Calculated properties

## Au-Zn-Ga compound Au5ZnGa (space group Cmcm)
r2SCAN meta-GGA results
energy above hull: 23 meV/atom
cohesive energy: 3.19 eV/atom
states at Fermi level: 0.27 per eV per atom
unenhanced Sommerfeld coefficient: 4.48 mJ/(mol K²)
density: 15.34 g/cm³
formation energy with spin-orbit coupling: -0.134 eV/atom

## hafnium tantalum nitride (HfTaN3) (space group Pnma)
r2SCAN, harmonic, at constant volume results
harmonic heat capacity at 298 K by r2SCAN: 90.5 J/(mol K)

## Sc2PdO (space group C2/m)
r2SCAN meta-GGA results
energy above hull: 102 meV/atom
cohesive energy: 5.73 eV/atom
states at Fermi level: 0.53 per eV per atom
unenhanced Sommerfeld coefficient: 5.00 mJ/(mol K²)
density: 5.22 g/cm³

## MnCoP4 (space group P2/m), on the lattice of MnRuP4
PBEsol+DMFT results
electronic heat capacity coefficient γ: 18.378 mJ/(mol K²)

## copper nickel selenide (Cu4NiSe4) (space group I-42m)
r2SCAN meta-GGA results
energy above hull: 48 meV/atom
cohesive energy: 3.56 eV/atom
states at Fermi level: 0.59 per eV per atom
unenhanced Sommerfeld coefficient: 12.51 mJ/(mol K²)
density: 6.20 g/cm³

## magnesium iridium germanide (Mg2Ir2Ge) (space group Immm)
r2SCAN meta-GGA results
energy above hull: 9 meV/atom
cohesive energy: 4.78 eV/atom
states at Fermi level: 0.38 per eV per atom
unenhanced Sommerfeld coefficient: 4.50 mJ/(mol K²)
density: 9.86 g/cm³
formation energy with spin-orbit coupling: -0.454 eV/atom

## manganese aluminum silicide (Mn2AlSi) (space group P4/mmm)
PBEsol+DMFT results
electronic heat capacity coefficient γ: 28.092 mJ/(mol K²)

## yttrium cobalt carbide (YCoC2) (space group Amm2)
PBEsol+DMFT results
electronic heat capacity coefficient γ: 4.712 mJ/(mol K²)

## calcium gold antimonide (Ca2Au2Sb) (space group Immm)
r2SCAN+rVV10 results
energy above hull: 87 meV/atom
cohesive energy: 3.80 eV/atom
states at Fermi level: 0.41 per eV per atom
unenhanced Sommerfeld coefficient: 4.85 mJ/(mol K²)
density: 8.14 g/cm³
formation energy with spin-orbit coupling: -0.829 eV/atom

## Sc-Fe-In compound Sc4Fe2In5 (space group P2/m)
r2SCAN meta-GGA results
energy above hull: 90 meV/atom
cohesive energy: 3.74 eV/atom
states at Fermi level: 0.63 per eV per atom
unenhanced Sommerfeld coefficient: 16.3 mJ/(mol K²)
density: 6.28 g/cm³

## CoIr3Ge2 (space group P-6m2)
PBEsol+DMFT results
electronic heat capacity coefficient γ: 11.808 mJ/(mol K²)

## Mn-Ru-Zn compound MnRuZn2 (space group I4/mmm)
r2SCAN meta-GGA results
energy above hull: 0.0 meV/atom
cohesive energy: 3.30 eV/atom
states at Fermi level: 0.33 per eV per atom
unenhanced Sommerfeld coefficient: 3.16 mJ/(mol K²)
density: 8.71 g/cm³

## Ni3Sn (space group P63/mmc)
PBEsol+DMFT results
electronic heat capacity coefficient γ: 6.940 mJ/(mol K²)
experimental value: Sommerfeld coefficient = 9 mJ/(mol K²) (from the heat capacity, on a polycrystal)

## lanthanum copper telluride (LaCuTe2) (space group P2/m)
r2SCAN+rVV10 results
isochoric heat capacity (50 K): 50.4 J/(mol K)
isochoric heat capacity (100 K): 81.2 J/(mol K)
isochoric heat capacity (200 K): 94.4 J/(mol K)
isochoric heat capacity (298 K): 97.2 J/(mol K)
isochoric heat capacity (600 K): 99.2 J/(mol K)
isochoric heat capacity (1000 K): 99.6 J/(mol K)

## Cd4Te3Se (space group P-43m)
r2SCAN+rVV10 results
isochoric heat capacity (50 K): 101.6 J/(mol K)
isochoric heat capacity (100 K): 160.0 J/(mol K)
isochoric heat capacity (200 K): 188.0 J/(mol K)
isochoric heat capacity (298 K): 194.4 J/(mol K)
isochoric heat capacity (600 K): 198.4 J/(mol K)
isochoric heat capacity (1000 K): 199.2 J/(mol K)

## chromium hafnium nitride (CrHf3N5) (space group Cmcm)
a learned potential, harmonic, at constant volume, without any electrons' part, on a structure that the potential relaxed and DFT didn't results
harmonic heat capacity at 298 K by a learned potential: 165.6 J/(mol K)